First-principles data

Within r2SCAN + SOC, K6VBr8 (Fm-3m, #225) is found to have an orbital moments (spins along a, V) of -0.010 μB. Ba3Ge4 (Cmmm, #65) was studied in r²SCAN, where its energy above hull equals 0.0 meV/atom, its cohesive energy equals 3.77 eV/atom and its density equals 5.27 g/cm³. Within GGA-PBEsol, Sc2WC2 (C2/m, #12) is found to have a volume of 13 Å³/atom. HfNi4Ag (F-43m) was studied in r²SCAN, where its electrons per atom (filled shells, Hf 5d) equals 3.2, its band centre from the Fermi level (filled shells, Hf 5d) equals -2.83 eV, its electrons per atom (filled shells, Ni 3d) equals 8.9, its band centre from the Fermi level (filled shells, Ni 3d) equals -1.95 eV, its electrons per atom (filled shells, Ag 4d) equals 9.7 and its band centre from the Fermi level (filled shells, Ag 4d) equals -5.33 eV. Within r²SCAN, Ba2SrSeO6 (Fm-3m, #225) is found to have an energy of formation of -2.3 eV/atom. MgGeP2O8 (C2/m) was studied in r2SCAN+D3(BJ)-ATM, where its lowest optical phonon at the zone centre (negative if imaginary) equals 165.5 cm⁻¹, its mean electronic relative permittivity equals 2.917 and its long-wavelength refractive index (mean over directions) equals 1.708. Within r²SCAN, ordered Cd0.5Zn0.5O (P-4m2, #115) is found to have an elastic constant (C11) of 176 GPa, an elastic constant (C12) of 80.1 GPa, an elastic constant (C13) of 120 GPa, an elastic constant (C33) of 153 GPa, an elastic constant (C44) of 35.8 GPa and an elastic constant (C66) of 11.6 GPa. Sc5AsS5 (C2/m, #12) was studied in r²SCAN, where its nearest neighbours (Sc–S) equals 2.55 Å and its nearest neighbours (Sc–As) equals 2.63 Å. Within GGA-PBEsol, LaTiGe (P4/nmm, #129) is found to have a calculated band gap of 0.0 eV. Within r2SCAN shifted to the HSE06 gap, Cu2SiSe3 (Cc, #9) is found to have a calculated onset above band gap of 0.08 eV, an onset of direct absorption at 10 per μm of 2.02 eV, a direct absorption at 589 nm of 12 per μm and an efficiency of an ideal solar cell 0.5 μm thick by direct absorption of 30.5 %. Within r²SCAN, Mg4Ag5In (P4/mmm, #123) is found to have a mean Bader charge (Mg) of 1.56 e, a mean Bader charge (Ag) of -1.29 e and a mean Bader charge (In) of 0.20 e. ordered Ni2Sb0.5As0.5 (Imma, #74) was studied in r²SCAN, where its resistivity times mean free path along worst axis equals 18.3 ×10⁻¹⁶ Ω m². Within r²SCAN, a substitutionally disordered alloy of SrAl3In (I4/mmm, #139) is found to have a mean nearest neighbour distances (Al–Al) of 2.69 Å, a mean nearest neighbour distances (Al–In) of 2.79 Å and a mean nearest neighbour distances (In–In) of 2.89 Å. An indium-site vacancy in In2SnO5 (Cmcm, #63) was studied in r2SCAN with HSE06 band edges (remark: further charges may be stable), where its transition level above valence band (+2/+1) equals 0.82 eV, its transition level below conduction band (+2/+1) equals 2.10 eV, its transition level above valence band (+1/0) equals 1.68 eV, its transition level below conduction band (+1/0) equals 1.24 eV, its transition level above valence band (0/-2) equals 1.77 eV and its transition level below conduction band (0/-2) equals 1.15 eV. Within PET-MAD-S 1.6 (machine-learned potential), Ir2CuAl (P4mm, #99) is found to have a shear modulus (Hill average) of 96.49 GPa, a Young's modulus (Hill average) of 253.2 GPa, an elastic constant C11 of 307.6 GPa, an elastic constant C12 of 172.9 GPa, an elastic constant C13 of 201.5 GPa and an elastic constant C33 of 258.9 GPa. Within r2SCAN+rVV10, C24H26O6S2 (P-1, #2) is found to have an energy above hull of 170 meV/atom, a cohesive energy of 4.88 eV/atom and a density of 1.43 g/cm³. Within GGA-PBEsol, Ag2GeSeTe2 (Cmc21) is found to have a shear modulus (Hill average) of 13.64 GPa, a Young's modulus (Hill average) of 37.48 GPa, a Poisson's ratio (Hill average) of 0.374, a longitudinal speed of sound in a polycrystal of 3.347 km/s, a transverse speed of sound in a polycrystal of 1.499 km/s and an elastic Debye temperature of 165.0 K. Within HSE, FeTa2S6 (Cm, #8) is found to have a calculated least direct gap of 2.09 eV, a calculated band gap with spin-orbit coupling of 1.79 eV and a calculated least direct gap with spin-orbit coupling of 2.01 eV. Mg6Zn5Al (Cmmm, #65) was studied in r²SCAN, where its resistivity times mean free path along worst axis equals 10.9 ×10⁻¹⁶ Ω m². PbSnH2Cl8 (C2/m, #12) was studied in r2SCAN+rVV10 shifted to the HSE06 gap, where its onset of direct absorption at 1 per μm equals 4.10 eV, its calculated onset above band gap equals 0.13 eV, its onset of direct absorption at 10 per μm equals 4.96 eV, its direct absorption at 589 nm equals 0.00 per μm and its efficiency of an ideal solar cell 0.5 μm thick by direct absorption equals 0.0 %. C5H6N2O4 (P-1, #2) was studied in r2SCAN+rVV10, where its volume equals 9 Å³/atom. As measured, C5H6N2O4 (P-1) has a volume of 9.88 Å³/atom (293 K, diffraction). Within r2SCAN+U, Co6OF11 (Cm, #8) is found to have a field gradient Vzz (O) of -3.40 ×10²¹ V/m², a field gradient's asymmetry (O) of 0.36, a quadrupole coupling size (O) of 2.10 MHz and a highest NQR line (O) of 0.616 MHz. Within r²SCAN, InGaAs2 (110) with a Ru2Si overlayer is found to have an interface energy of 1.04 J/m². Within r²SCAN, Y2ZrZn (P4/mmm, #123) is found to have a mean Bader basin volume (Y) of 19.2 Å³, a mean Bader basin volume (Zr) of 34.9 Å³ and a mean Bader basin volume (Zn) of 27.9 Å³. Within r2SCAN+rVV10, SrThP2S8 (P4_2/mbc, #135) is found to have an energy of formation of -1.2 eV/atom. NaCl-type strontium monotelluride was studied in r²SCAN, where its bulk modulus equals 35 GPa. Measurements on it find a bulk modulus of 40 GPa. Vanadium replacing titanium in K2HTiF7 (P2_1/m, #11) (1 out of 4) was studied in r²SCAN, where its net spin moment of the cell equals 1 μB and its largest spin moment on one atom equals 0.833 μB. Within r²SCAN, InAs (100) with a Be overlayer is found to have an interface energy of 1.49 J/m². AlGaSb2 (110) with a Ti2AlC overlayer was studied in r²SCAN, where its interface energy equals 0.776 J/m². Within r²SCAN, Ta3Nb6W (P2_1/m, #11) is found to have a mean Bader basin volume (Ta) of 18.8 Å³, a mean Bader basin volume (Nb) of 16.8 Å³ and a mean Bader basin volume (W) of 20.6 Å³. Within r²SCAN, Cu3PSe4 (copper selenophosphate) (Pmn2_1, #31) is found to have a largest longitudinal e of 0.08 C/m², a largest longitudinal d of 1.0 pC/N, a largest shear d of 2.4 pC/N, a size of hydrostatic d of 0.1 pC/N, a largest longitudinal g of 8.6 mV m/N and a largest thickness coupling k2 of 0.0 %. C14H15NO7 (P2_1, #4) was studied in r2SCAN+rVV10, where its energy above hull equals 275 meV/atom, its cohesive energy equals 4.89 eV/atom and its density equals 1.63 g/cm³.